AlZnIr2Mn2Ti2 (P-4m2); r²SCAN (remark: metallic, and in good metals electrons carry most of the heat); Pugh's ratio B/G 2.81; compressional wave velocity 4.97 km/s; transverse wave speed cT 2.44 km/s; Debye velocity 2.74 km/s; Debye characteristic temperature 336 K; minimum lattice thermal conductivity 0.93 W/(m K)
ZnSr2Sb2 (Ibam); r2SCAN+rVV10; Pugh's ratio B/G 1.77; compressional wave velocity 3.77 km/s; transverse wave speed cT 2.14 km/s; Debye velocity 2.38 km/s; Debye characteristic temperature 225 K; minimum lattice thermal conductivity 0.45 W/(m K); vs measured: ZnSr2Sb2 (P63/mmc): longitudinal speed of sound = 3.767 km/s (polycrystal, 295 K, ultrasonic pulse), transverse speed of sound = 2.174 km/s (polycrystal, 295 K, ultrasonic pulse), Debye temperature = 227 K (polycrystal, from elastic constants, from room-temperature ultrasonic sound velocities)